DFT results

SCAN run on trigonal In3NAs2 in P3m1 finished: DOS near E_F (about ±0.2 eV) = 0.112 states/eV per atom
HSE06 + spin-orbit coupling run on monoclinic Ba2MgGa2P4 in C2/m finished: undoped electrical conductivity over relaxation time along the best-conducting direction at 600 K = 0.0034 ×10¹⁸ per Ω m s, undoped electrical conductivity over relaxation time along the best-conducting direction at 900 K = 0.12 ×10¹⁸ per Ω m s, undoped σ/τ along the second-best conducting axis at 600 K = 0.0032 ×10¹⁸ per Ω m s, undoped σ/τ along the second-best conducting axis at 900 K = 0.10 ×10¹⁸ per Ω m s, σ_3/τ (undoped, 600 K) = 0.00073 ×10¹⁸ per Ω m s, σ_3/τ (undoped, 900 K) = 0.021 ×10¹⁸ per Ω m s
HSE06 run on NiTeO4 in P21/c finished: ε_∞ = 4.30, optical refractive index = 2.07, birefringence = 0.090, sub-gap reflectivity R = 0.122, α_e = 8.26 Å³ per formula unit
r2SCAN run on orthorhombic ZrGe2 in Cmcm finished: density = 7.16 g/cm^3, formation energy ΔE_cp relative to the most competing phases = -44 meV atom⁻¹, total DOS at the Fermi energy = 0.26 per eV per atom
r2SCAN run on cubic TiVMoIr in F-43m finished: wavelength at the reflectance minimum = 560 nm, reflectivity at the dip wavelength = 60 %
r2SCAN run on monoclinic Ca5PaN5 in C2/m finished: E_above_hull = 33 meV atom⁻¹, cohesive energy of the solid = 5.02 eV/atom, density = 4.53 g/cm^3, formation energy with SOC = -1.323 eV/atom
r2SCAN+SOC run on cubic Au4In7Sb in P-43m finished: ΔH_f = -0.28 eV/atom
r2SCAN run on tetragonal FePdPt2 in P4/mmm finished: average Bader charge of Fe = 0.87 e, average Bader charge of Pd = 0.07 e, average Bader charge of Pt = -0.47 e
r2SCAN+U run on rhombohedral NaCo(CO3)2 in R-3 finished: calculated min. direct gap = 2.88 eV
r2SCAN+rVV10 run on monoclinic C34H18O2 in C2 finished: average Bader charge of C = 0.03 e, average Bader charge of H = 0.07 e, average Bader charge of O = -1.19 e
r2SCAN run on tetragonal Li8N2Se in I4_1md finished: highest polar LO phonon frequency = 713 1/cm
PBEsol run on trigonal Al2CF2 in P-3m1 (remark: doubtful) finished: hole effective mass m_h* harmonically averaged over directions = 0.558 mₑ
r2SCAN+U run on triclinic MnNb3(PO4)6 in P1 finished: 3d orbital population per Mn atom (occupied states) = 4.8, Mn 3d-band center vs. VBM (occupied states) = -3.69 eV, 4d orbital population per Nb atom (occupied states) = 2.5, Nb 4d-band center vs. VBM (occupied states) = -5.71 eV, 3p orbital population per P atom (occupied states) = 1.0, P 3p-band center vs. VBM (occupied states) = -6.21 eV
LDA run on rhombohedral GeSbTe3 in R-3 finished: lowest optical phonon frequency at Γ (imaginary shown as negative) = 38.80 1/cm
r2SCAN run on LaNi2Ga2 in I4/mmm finished: optical absorption per unit volume of a small spherical particle in water between 400 and 700 nm = 20 μm²/μm³, optical absorption per unit volume of a small spherical particle in water between 700 and 1350 nm = 5.6 μm²/μm³
M11-L run on orthorhombic Sc2Ir3RuAs4 in C222 finished: calculated bandgap energy = 0.00 eV
r2SCAN run on orthorhombic Na4P3 in Cmcm, at 300 K finished: 50% thermal conductivity accumulation frequency = 66 1/cm, 90% thermal conductivity accumulation frequency = 156 1/cm
r2SCAN+U run on orthorhombic BaLaCoO4 in P2_12_12_1 finished: mean atomic spin moment of cobalt including its induced spin density = 4 Bohr magnetons
PBEsol run on α-Sr2VO4 in I4/mmm, -1.5% biaxial strain in the (001) plane finished: atomic volume = 12.6 A^3/atom; vs experiment: unstrained Sr2VO4 (I4/mmm): volume 13.22 Å³/atom (diffraction)
r2SCAN run on rhombohedral Zn3Al9S16 in R3m finished: L* value = 47, a* coordinate in CIELAB color space = -2, CIELAB b* = -5, CIELAB chroma = 5
r2SCAN+rVV10 run on orthorhombic Tl2AgBrCl3 in Amm2 finished: unsigned on-site spin magnetic moment (Ag, w/ SOC) = 0.32 Bohr magnetons
PBEsol run on cubic ScCu4In in F-43m finished: lowest optical phonon frequency at Γ (imaginary shown as negative) = 104.6 1/cm
PBEsol run on tetragonal AgGaI4 in I-4, at 3 GPa (remark: without LO-TO splitting) finished: top zone-centre optical mode = 224 1/cm
r2SCAN with HSE06 band edges run on Ti5Sn3/Si(110) Schottky contact (remark: this method failed its lab check) finished: electron Schottky barrier = 0.48 eV, hole Schottky barrier = 0.64 eV